Simulation summary

Ni2CoSe4 in Cm
functional: r2SCAN
calculated bandgap energy: 0.00 eV

triclinic ZnSb2F12 in P-1, #2
functional: r²SCAN+rVV10
calculated bandgap energy: 5.03 eV

C7H12AgNO3S in C2
functional: HSE06
calculated bandgap energy: 4.61 eV

tetragonal BeSe in P42/mnm, #136
functional: HSE06
calculated bandgap energy: 3.72 eV
observed: BeSe (F-43m): band gap 4.2 eV

C14 MgIr2
functional: HSE06
calculated bandgap energy: 0.00 eV

rhombohedral AlO2H in R-3m, #166
functional: r2SCAN
calculated bandgap energy: 6.67 eV

Cr2VI6 in Pnnm
functional: r²SCAN+U+rVV10
calculated bandgap energy: 0.59 eV

tetragonal CeSi2 in I41/amd, #141
functional: r2SCAN
calculated bandgap energy: 0.00 eV
observed: band gap 0 eV (a metal, no gap)

orthorhombic BaSnF4 in Cmcm, #63
functional: HSE06
calculated bandgap energy: 4.28 eV

tetragonal CuHg2GaS4 in I-42m, #121
functional: HSE06
calculated bandgap energy: 1.03 eV

KAgNpBr6 in P-31c
functional: HSE06
calculated bandgap energy: 2.37 eV

rhombohedral La2GeI2 in R-3m, #166
functional: GW (G0W0@r²SCAN)
calculated bandgap energy: 0.73 eV

MgMoxCr1−xO4 (x = 0.75) in C2/m, #12, random alloy
functional: HSE06
calculated bandgap energy: 4.06 eV

MgHg2ZnTe3S in Cm
functional: HSE06
calculated bandgap energy: 1.16 eV

rhombohedral BaNiIrCu in R3m, #160
functional: r2SCAN
calculated bandgap energy: 0.00 eV

tetragonal CsNaCdSe2 in I-4m2, #119
functional: HSE06
calculated bandgap energy: 2.24 eV

hexagonal BaAu6In4 in P-6, #174
functional: HSE06
calculated bandgap energy: 0.00 eV

hexagonal CsVI3 in P63/mmc, #194
functional: r²SCAN+U+rVV10
calculated bandgap energy: 2.80 eV

tetragonal Ti4Pt5Zn in P4/mmm, #123
functional: r2SCAN
calculated bandgap energy: 0.00 eV

CsRbTcF6 in P-31c
functional: r2SCAN
calculated bandgap energy: 2.88 eV

tetragonal DyCo2BC in I4mm, #107
functional: PBEsol+DMFT
remark: 4f levels left out
calculated bandgap energy: 0.00 eV

monoclinic Cr2Hf2C3(001) surface in C2/m, #12, film 9.7 angstroms in thickness
functional: PBEsol+DMFT
calculated bandgap energy: 0.00 eV

Ti3WCo2 in P4/mmm, (110) surface, 8.6 Å film
functional: r2SCAN
calculated bandgap energy: 0.00 eV

trigonal Tl2Te in P-3m1, #164
functional: HSE06+D3
calculated bandgap energy: 0.10 eV